DFT results

Crystal, Space group, System, Theory, Remark, Result, experiment
Cu(001)/YTaO4(−111) interface, -, -, r2SCAN+rVV10, this method failed a lab check: a work of adhesion's change between two substrates, ideal work of separation 0.92 J/m2; metal–substrate work of adhesion W_a (not exceeding 2σ_metal) 0.92 J/m2; θ_c 123 deg, -
MgCu2SiSeS3, #8, V_Si, hybrid DFT (HSE06), -, (2+/+) CTL above the VBM 0.47 eV; (2+/+) CTL below the CBM 2.21 eV; (-/2-) CTL above the VBM 1.38 eV; (-/2-) CTL below the CBM 1.30 eV; (2-/3-) CTL above the VBM 1.91 eV; (2-/3-) CTL below the CBM 0.78 eV, -
MnCaC, #129, -, r2SCAN+rVV10, -, magnetic moment per atom 0.00 μ_B/atom, -
fresnoite (TiBa2Si2O8), -, "O 1s core electrons, reference: IrO2, in space group 136", DFT (r2SCAN), -, binding energy with respect to the top of the valence band 528.37 eV; core-level ΔE_b -1.63 eV; initial-state term of the binding energy shift ΔE_B -3.93 eV; core-hole screening contribution to the binding energy shift 2.29 eV, -
Ca8PtN4, F-43m, -, DFT (r2SCAN), -, average on-site IFC (Ca) 105 N/m; average on-site IFC (Pt) 79 N/m; average on-site IFC (N) 104 N/m, -
Ga4CdSb4Se, #160, "Tb_Cd, in the growth that favours it most", r2SCAN+rVV10 with HSE06 band edges, -, formation energy (E_F = E_g/2) 1.84 eV, -
hexagonal-diamond Ge, #194, -, DFT (r2SCAN), -, unit-cell edge length a 3.995 Å; lattice parameter c 6.597 Å; theoretical density 5.290 g/cc; average nearest-neighbour interatomic distance 2.451 Å; shortest bond length from Ge to its first coordination sphere 2.451 Å; longest Ge–neighbour distance in the first coordination sphere 2.468 Å, "Ge (Fd-3m): density 5.33 g/cm³ (300 K, intrinsic); Ge (P63/mmc): a = 3.986, c = 6.577 Å (nanostructure, synchrotron X-ray diffraction)"
C6H4Cl2O2S, P21/c, -, r2SCAN+rVV10, -, average partial charge on carbon by Bader partitioning 0.33 e; average partial charge on hydrogen by Bader partitioning 0.08 e; average partial charge on oxygen by Bader partitioning -1.14 e; average partial charge on sulfur by Bader partitioning 0.37 e; average partial charge on chlorine by Bader partitioning -0.20 e, -
CsCl-type CoTi, -, -, PBE+D3, -, second-order elastic constant C33 268 GPa; second-order elastic constant C44 74.3 GPa; second-order elastic constant C66 74.3 GPa, C44 68 GPa (rectangular parallelepiped resonance)
Ga2SrSe4, #66, electron carriers, HSE06 + SOC, -, S at carrier concentration 1e+18 cm⁻³ and T = 600 K -458 μV/K; S at carrier concentration 1e+19 cm⁻³ and T = 600 K -266 μV/K; S at carrier concentration 1e+20 cm⁻³ and T = 600 K -123 μV/K; S at carrier concentration 1e+21 cm⁻³ and T = 600 K -46 μV/K, -
NaPbMnH6, F-43m, -, WC, -, compression modulus 38 GPa, -
Ga5P3AsSb, #160, on the lattice of In5P3AsSb, MS1, -, calculated VBM–CBM gap 0.00 eV, -
Fm-3m NbC(100) on Ibam Ba2ZnBi2(010), -, -, r2SCAN+rVV10, this method failed a lab check: work of separation, ideal work of separation 0.85 J/m2, -
Ru5TaTi4, #123, -, MACE-MPA-0 (machine-learned potential), -, Hill-averaged shear modulus G_H 83.51 GPa; Young's modulus E in the Hill approximation 223.4 GPa; second-order elastic constant C11 369.6 GPa; second-order elastic constant C12 143.3 GPa; second-order elastic constant C13 175.2 GPa; second-order elastic constant C33 337.1 GPa, -
InSc3Hf5, #42, -, DFT (LDA), -, electronic density of states near the Fermi level (within about 0.4 eV) 1.297 states/eV per atom, -
Cu4Pd2Sr3As6, #119, -, DFT (r2SCAN), -, magnetic moment per atom 0.00 μ_B/atom, -
AlCu2Pt2Co, #42, at 12 GPa, DFT (r2SCAN), "doubtful: the cells may be in different spin or electronic states, so their differences needn't come from the stated change", magnetic moment per atom 0.30 μ_B/atom, -
PtSr2Br, #11, -, r2SCAN+rVV10, -, ħω_p 2.40 eV; root mean square (RMS) electron velocity on the Fermi surface 4.22 ×10⁵ m/s; bulk resistivity × electron mean free path 38.4 ×10⁻¹⁶ Ω m²; lowest Drude plasma frequency 1.23 eV; highest plasma frequency ω_p in any direction 3.12 eV; figure of merit ρλ along the optimal transport axis 23.2 ×10⁻¹⁶ Ω m², -
RuSc2GeSi, #12, -, DFT (r2SCAN), -, mean atomic volume 17.5 Å3/atom, -
BeKPO4, #33, "H_i, in the growth that favours it most", r2SCAN with HSE06 band edges, -, defect formation energy of the +1 charge state for E_F at the valence band edge -1.37 eV; defect formation energy of the 0 charge state for E_F at the valence band edge 3.11 eV; defect formation energy of the -1 charge state for E_F at the valence band edge 6.89 eV, -
C20O2I2F8, #14, -, r2SCAN+rVV10, -, 2p orbital population per C atom (occupied states) 2.3; centre of gravity of the occupied C 2p states with respect to the top of the valence band -5.57 eV; 2p orbital population per O atom (occupied states) 4.5; centre of gravity of the occupied O 2p states with respect to the top of the valence band -3.69 eV; 5p orbital population per I atom (occupied states) 4.8; centre of gravity of the occupied I 5p states with respect to the top of the valence band -1.35 eV, -
Zn3Mg8Ca3, #71, -, DFT (r2SCAN), -, D(E_F) 0.54 per eV per atom, -
Ni12PtGa3, P4/mmm, -, r2SCAN + SOC, -, orbital moment μ_L of Pt for spins parallel to the a axis 0.141 Bohr magnetons, -
triclinic WO3, -, "Cu_i, in the growth that favours it most", r2SCAN with HSE06 band edges, further charges may be stable, defect formation energy of the +3 charge state for E_F at the valence band edge -4.60 eV; defect formation energy of the +2 charge state for E_F at the valence band edge -3.87 eV; defect formation energy of the +1 charge state for E_F at the valence band edge -1.79 eV, -